First-principles data

When hexagonal BaAlSbO (space group P63mc) is calculated with DFT-r2SCAN, the density is 4.83 g/cm³, the energy above competing phases is 165 meV/atom and the cohesive energy is 4.63 eV/atom.
We ran DFT-r2SCAN on TaNiPt (space group I4mm) and found that its magnetic moment is 0.00 μB/atom.
When hexagonal AlB2 (space group P6/mmm) is calculated with PET-OMAD-S (machine-learned potential), the volume is 8.5 Å³/atom.
We ran DFT-r2SCAN on tetragonal La2Mn2SiO7 (space group P-421m) and found that its density is 5.18 g/cm³, its energy above competing phases is 47 meV/atom and its cohesive energy is 6.23 eV/atom.
When chalcopyrite ZnGeAs2 is calculated with r²SCAN+rVV10, the formation energy is -0.22 eV/atom. Experimentally, it has a formation enthalpy of -73.2 kJ/mol.
When orthorhombic Cs2AuF (space group Pmmm) is calculated with r²SCAN+rVV10, the formation energy is -1.60 eV/atom.
When hexagonal close-packed Ti (ε_biax = -1.2% in the (0001) plane) is calculated with spline MEAM (force field) (remark: without LO-TO splitting), the highest zone-center phonon is 217 cm-1.
When cubic CsKAgInBr6 (space group F-43m) is calculated with DFT-HSE06, the theoretical band gap is 1.16 eV.
When cubic KB2F7 (space group Pa-3) (start: r²SCAN) is calculated with G₀W₀@r²SCAN, the least direct gap by G0W0 from r2SCAN is 14.15 eV and the excess of the least direct gap over the band gap by G0W0 from r2SCAN is 0.01 eV.
We ran DFT-r2SCAN on orthorhombic Mg2SiTe4 (space group Pnma) and found that its theoretical band gap is 1.30 eV.
We ran DFT-PBEsol on rock-salt SrS (space group Fm-3m) (ε_[111] = -1.2%, uniaxial) and found that its lowest optical phonon at the zone centre (negative if imaginary) is 185.9 cm⁻¹, its mean lattice thermal conductivity at 300 K is 12.84 W/(m K), its lattice thermal conductivity across the c axis at 300 K is 12.71 W/(m K), its lattice thermal conductivity along the c axis at 300 K is 13.10 W/(m K) and its mean lattice thermal conductivity at 300 K with a single isotope of each element is 12.96 W/(m K).
When LiVO3 (space group C2/m) is calculated with r²SCAN+rVV10, the theoretical band gap is 2.90 eV. In the lab, LiVO3 (C2/c) shows a band gap of 3.1 eV (powder, 295 K, diffuse reflectance).